{"formula": "LiCaAlF6 (LiCAF)", "xc": "B3LYP", "computed band gap [eV]": 10.23, "measured": "band gap = 12.65 eV (single crystal, synchrotron VUV reflection and luminescence excitation spectra)"}
{"formula": "YSAG (Y3Sc2Al3O12)", "case": "on the r2SCAN structure", "xc": "PBEsol-1/2", "computed band gap [eV]": 7.01, "measured": "band gap = 6.0 eV (garnet, 298 K)"}